DFT results

| compound | space group | system | theory | remark | result | measured |
|---|---|---|---|---|---|---|
| LiRhO2 | I41/amd | - | HSE | - | calculated band gap 1.06 eV | - |
| Ga3Al5 | Cmmm | - | r²SCAN | - | density 4.37 g/cm³; energy above competing phases 75 meV/atom; cohesive energy 3.23 eV/atom; states at Fermi level 0.37 per eV per atom | - |
| Mn2ScSbO6 | R3 | - | r²SCAN+rVV10 | - | formation energy -2.37 eV/atom | - |
| Al4SbAs3 | P-43m | - | PET-MAD-S 1.6 (machine-learned potential) | - | lowest optical phonon at the zone centre (negative if imaginary) 86.71 cm⁻¹ | - |
| Ga₃SbTe₃ | No. 8 | - | r²SCAN+rVV10 | - | density 5.61 g/cm³; energy above competing phases 40 meV/atom; cohesive energy 3.09 eV/atom | - |
| Na₂LiAs | No. 63 | - | r²SCAN+rVV10 | - | net magnetic moment 0.00 μB/atom | - |
| YGa₂ | No. 191 | biaxially strained by -0.75% in the (112̄0) plane | optB86b-vdW | doubtful: the average over energy may be far from the value at the Fermi level itself, and can even change the other way | density of states within about 0.2 eV of the Fermi level 0.413 states/eV per atom | - |
| La2PI2 | P-3m1 | - | r²SCAN+rVV10 | - | exfoliation energy 13.3 meV/Å² | - |
| Si(OH)₂F₂ | No. 61 | - | r²SCAN+rVV10 | - | volume 7.5 Å³/atom | - |
| Mg₂VO₄ | No. 74 | - | r²SCAN | - | calculated least direct gap 0.93 eV | - |
| Ta₃NbRu₄Sb₄ | No. 215 | - | PET-OMAD-S (machine-learned potential) | - | volume 19.1 Å³/atom | - |
| ReAlSi | I4mm | - | r²SCAN+rVV10 | - | calculated band gap 0.41 eV | - |
| AgMgF₃ | No. 167 | - | r²SCAN+rVV10 | - | density 5.35 g/cm³; energy above competing phases -16 meV/atom; cohesive energy 4.33 eV/atom | - |
| TaIrNiAl | No. 99 | - | SevenNet-0 (machine-learned potential) | doubtful: it relaxed to a cell whose proportions differ from the given one's by over 8% | lowest optical phonon at the zone centre (negative if imaginary) 67.18 cm⁻¹ | - |
| Pd₂In₃ | No. 164 | - | MACE-MPA-0 (machine-learned potential) | - | formation energy -0.48 eV/atom | formation enthalpy -0.5724 eV/atom (powder, 320 K, tin solution calorimetry) |
| Sr₄Fe₂Ti₂O₁₁ | No. 9 | - | r²SCAN | - | formation energy -2.94 eV/atom | - |
| Sr₄Fe₄O₁₁ | No. 65 | - | r²SCAN+U | - | density 5.37 g/cm³; energy above competing phases -9 meV/atom | - |
| Cd2SSe | P-4m2 | - | HSE06@PBE | - | calculated smallest direct gap 1.632 eV | - |
| Th₃Si(P₂O₇)₄ | No. 1 | - | r²SCAN, of the electrons alone, at long wavelengths | - | refractive index 1.641; birefringence 0.008 | - |
| ThV₂Al₂₀ | No. 227 | - | r²SCAN | - | density 3.84 g/cm³; energy above competing phases -30 meV/atom; cohesive energy 4.01 eV/atom; states at Fermi level 0.34 per eV per atom | - |
| SrZn2Sb2 | P-3m1 | +4.5% biaxial strain in the (0001) plane, other dimensions held | GGA-PBE | - | energy relative to the unstrained cell 32.98 meV/atom; mean in-plane stress, positive in tension 3.797 GPa | - |
| PbZnS₂ | No. 115 | - | BLYP | - | hole mass (harmonic mean over directions) 0.670 m_e; elastic constant C11 56.07 GPa; elastic constant C12 25.97 GPa; elastic constant C13 38.29 GPa; elastic constant C33 69.03 GPa | - |
| FeOF | P31m | - | HSE | - | calculated band gap 3.40 eV | - |
| TiIn₃N₄ | No. 221 | - | LDA | - | longitudinal speed of sound in a polycrystal 6.363 km/s; transverse speed of sound in a polycrystal 3.398 km/s; elastic Debye temperature 499.4 K | - |